Computed values

We ran r²SCAN on the neutral Li$_\text{i}$ defect in In$_{2}$GaAl$_{2}$As$_{5}$ [Imm2] (30-atom cell, chemical potentials of the pure elements) (remark: doubtful) and found that its formation energy is 0.35 eV.
When electrons in Cs2Al2O(PO4)2 [P-1] is calculated with HSE06 + spin-orbit coupling, the Seebeck coefficient at 300 K (doping 1e+18 per cm³) is -392 μV/K, the Seebeck coefficient at 300 K (doping 1e+19 per cm³) is -202 μV/K and the Seebeck coefficient at 300 K (doping 1e+20 per cm³) is -63 μV/K.
When Y$_{2}$Pt$_{3}$GaGe$_{4}$ [P$\bar{4}$m2] is calculated with r²SCAN, the states at the Fermi level per eV per atom of its element (Y 4d) is 0.34, the states at the Fermi level per eV per atom of its element (Pt 5d) is 0.15, the states at the Fermi level per eV per atom of its element (Ga 4s) is 0.055, the states at the Fermi level per eV per atom of its element (Ga 4p) is 0.12, the states at the Fermi level per eV per atom of its element (Ge 4s) is 0.032 and the states at the Fermi level per eV per atom of its element (Ge 4p) is 0.17.
When La$_{2}$PdGe$_{3}$ [Fmmm] is calculated with r²SCAN, the electrons per atom (filled shells, Ge 4s) is 1.3, the band centre from the Fermi level (filled shells, Ge 4s) is -8.93 eV, the electrons per atom (filled shells, Ge 4p) is 2.8 and the band centre from the Fermi level (filled shells, Ge 4p) is -2.91 eV.
We ran r²SCAN on SrPb(CN$_{2}$)Cl$_{2}$ [Cm] and found that its volume is 21.4 Å³ per atom.
We ran r2SCAN+rVV10 on In2AlSb3 [I-4m2] and found that its shear modulus is 25 GPa and its Young's modulus is 65 GPa.
We ran r2SCAN+U on Zn3CoFe8O16 [P-4m2] and found that its formation energy is -1.68 eV per atom.
We ran EAM (force field) on the Co$_{3}$Pt$_{4}$Ni (100) surface [I4/mmm] (film thickness 3.8 Å) and found that its surface energy is 2.63 J/m².
When La$_{4}$Al$_{2}$O$_{9}$ [P2$_{1}$/c] is calculated with r²SCAN, the electron Frohlich coupling is 2.59, the electron polaron binding is 158 meV, the electron polaron mass is 1.0 m_e and the mean longitudinal polar phonon is 59 meV.
In the lab, unstrained AuSn4 (Aea2) shows a volume of 24.84 Å³/atom (diffraction). When η-AuSn$_{4}$ [Ccce] (uniaxially strained by +0.8% along [100]) is calculated with PET-OMAD-S (machine-learned potential), the volume is 24.9 Å³ per atom.
When CaMnTeO$_{6}$ [P312] (temp. 600 K) is calculated with r2SCAN+U, the median speed (heat carriers along the worst direction) is 1.8 km/s and the median lifetime (heat carriers along the worst direction) is 6.0 ps.
We ran r²SCAN on ZnInRhO$_{4}$ [Imma] (temp. 600 K) and found that its frequency below which heat is carried in 100 nm grains (50%) is 78 cm-1 and its frequency below which heat is carried in 100 nm grains (90%) is 216 cm-1.
We ran HSE06 + spin-orbit coupling on electrons in fluorite CdF2 [Fm-3m] and found that its highest power factor over relaxation time (300 K) is 2.7 ×10¹⁰ W/(m K² s), its highest power factor over relaxation time (600 K) is 7.6 ×10¹⁰ W/(m K² s) and its highest power factor over relaxation time (900 K) is 14 ×10¹⁰ W/(m K² s).
We ran r²SCAN on LiCu$_{2}$AsSe$_{4}$ [I$\bar{4}$2m] and found that its formation energy is -0.41 eV per atom.
When the (101) surface of SrSc4Zn5 [P4/mmm] (10.0 Å film) is calculated with r2SCAN+SOC (remark: doubtful: it includes the strain energy of another functional's geometry), the surface energy is 1.38 J/m².
We ran r²SCAN on Sc$_{4}$Co$_{7}$Ge$_{6}$ [Im$\bar{3}$m] and found that its mean on site force constant (Sc) is 133 N/m, its mean on site force constant (Co) is 165 N/m and its mean on site force constant (Ge) is 174 N/m.
When a vanadium substitutional on zirconium in Zr$_{3}$Zn$_{3}$N [Fd$\bar{3}$m] (1 in every 12 substituted) is calculated with LDA, the density of states within about 0.4 eV of the Fermi level is 0.665 states/eV per atom.
We ran r²SCAN on Nb$_{2}$Fe$_{3}$Zn [R$\bar{3}$m] and found that its field gradient Vzz (Nb) is 0.81 ×10²¹ V/m², its field gradient's asymmetry (Nb) is 0.00, its quadrupole coupling size (Nb) is 6.25 MHz, its highest NQR line (Nb) is 1.04 MHz, its field gradient Vzz (Fe) is -4.95 ×10²¹ V/m² and its field gradient's asymmetry (Fe) is 0.12.
When Sr$_{2}$Pt$_{3}$AuIn$_{4}$ [P$\bar{4}$m2] is calculated with r²SCAN, the reflectance (450 nm) is 54 %, the reflectance (550 nm) is 66 %, the reflectance (633 nm) is 69 % and the reflectance (650 nm) is 69 %.
When Zr$_{6}$SnN [R$\bar{3}$] is calculated with r²SCAN (remark: metallic, and in good metals electrons carry most of the heat), the bulk over shear modulus is 2.08, the longitudinal sound speed is 5.31 km/s, the transverse sound speed is 2.87 km/s, the mean sound speed is 3.21 km/s, the Debye temperature is 348 K and the minimum lattice thermal conductivity is 0.82 W/(m K).
We ran r2SCAN+rVV10 on MoSTe [R3m] and found that its calculated band gap is 0.60 eV.
When Ac$_{2}$FeSbO$_{7}$ [Imma] is calculated with r2SCAN+U, the energy above hull is 97 meV/atom, the density is 7.85 g/cm³ and the formation energy with spin-orbit coupling is -2.663 eV/atom.
We ran r2SCAN + spin-orbit coupling on La2FeN3 [Immm] and found that its orbital moments (spins along c, Fe) is 0.044 μB.
We ran r2SCAN+rVV10 on MgTe(10-10) grown on Ag2BaSnSe4(001) and found that its work of separation is 0.477 J/m², its shortest distance across is 2.65 Å and its interface dipole is 0.570 eV.